Simulation summary

Within DFT (r2SCAN), SnBa$_2$Ge (No. 11) is found to have a heat of formation of -0.77 eV atom⁻¹. Within DFT-PBEsol, MgPt2Zn (P4/mmm) is found to have a heat of formation of -0.72 eV atom⁻¹. Within revPBE+D3, hexagonal La2O2S (P-3m1) is found to have a heat of formation of -3.20 eV atom⁻¹. Experimentally, it has a formation enthalpy of -1724 kJ/mol, or -3.573 eV/atom (powder, average of compiled experimental values). Hf2FeRu (P4/mmm, tetragonal) was studied in DFT (r2SCAN), where its heat of formation equals -0.48 eV atom⁻¹. Within DFT (r2SCAN), Ti3Zn2NiInAl2 (Amm2) is found to have a heat of formation of -0.36 eV atom⁻¹. Within DFT (r2SCAN), In$_3$Se$_2$SF$_3$ (No. 155) is found to have a heat of formation of -1.46 eV atom⁻¹. Within DFT (r2SCAN), PdFeSrAs$_2$ (No. 119) is found to have a heat of formation of -0.70 eV atom⁻¹. Within DFT (r2SCAN), AuZr$_2$ (No. 139) is found to have a heat of formation of -0.45 eV atom⁻¹. Within SCAN+rVV10, NbNaO$_3$ (No. 99) is found to have a heat of formation of -2.82 eV atom⁻¹. In the lab, NbNaO3 (Pbcm) shows a formation enthalpy of -1315.9 kJ/mol, or -2.7277 eV/atom (298 K). Cs2NiSiTe4 (C2/c) was studied in r2SCAN+rVV10, where its heat of formation equals -0.58 eV atom⁻¹. Within BEEF-vdW, CsIF2 (P63/mmc) is found to have a heat of formation of -2.08 eV atom⁻¹. Sr$_2$ZnO$_6$S (No. 29) was studied in DFT (r2SCAN), where its heat of formation equals -2.36 eV atom⁻¹.